DFT results

derived from a Pourbaix diagram (r2SCAN+U, with tabulated energies of ions and oxides) gives tetragonal CoKO2 in P4/nmm a worst-case Pourbaix instability ΔG_pbx normalised per cobalt atom (pH = 0, E = 1.23 to 1.8 V) of 2.54 eV.